ZrSiC$_2$ (space group P6$_3$mc), under biaxial strain of -2.4% in the (0001) plane | DFT (PBEsol) | theoretical VBM–CBM gap 0.68 eV
NbTeI$_3$ (space group P2/c) | hybrid DFT (HSE06) | theoretical VBM–CBM gap 1.25 eV
Ga$_5$AlP$_6$ (space group P3m1), under biaxial strain of -1% in the (0001) plane | HSE06@PBE | theoretical VBM–CBM gap 2.08 eV
Lu(H2PO2)3 (space group C2/m) | DFT (r2SCAN) | theoretical VBM–CBM gap 5.63 eV
MgGeN$_2$ (magnesium germanium nitride) (space group R3m), under biaxial strain of +0.75% in the (0001) plane | PBE0@PBE | theoretical VBM–CBM gap 2.00 eV; vs measured: MgGeN2 (Pna21): band gap 4.28 eV (film, optical transmittance)
TiAl$_2$ (space group Cmmm) | SCAN | theoretical VBM–CBM gap 0.00 eV
ThRu$_2$SiP (space group I4mm) | DFT (PBEsol) | theoretical VBM–CBM gap 0.00 eV
Na$_2$CuAs (space group Cmcm) | DD-r2SCANH with spin-orbit coupling | theoretical VBM–CBM gap 1.37 eV
YBr3 (space group P63/m) | DD-r2SCANH with spin-orbit coupling | theoretical VBM–CBM gap 4.94 eV
WSiC$_2$ (space group P3m1) | DFT (PBE) | theoretical VBM–CBM gap 0.00 eV
half-Heusler ZrCoSb | AM05 | theoretical VBM–CBM gap 1.09 eV
BaMnGe (space group P4/nmm) | hybrid DFT (HSE06) | theoretical VBM–CBM gap 0.00 eV
Tl3OBr (space group P63/mmc) | hybrid DFT (HSE06) | theoretical VBM–CBM gap 1.84 eV
MoSnSi (space group P3$_2$12), under biaxial strain of -1% in the (0001) plane | DFT (PBEsol) | theoretical VBM–CBM gap 0.17 eV
Na$_2$AuP (space group Cmcm) | hybrid DFT (HSE06) | theoretical VBM–CBM gap 0.76 eV
CsHP$_2$O$_6$ (space group C2) | DD-r2SCANH with spin-orbit coupling | theoretical VBM–CBM gap 10.37 eV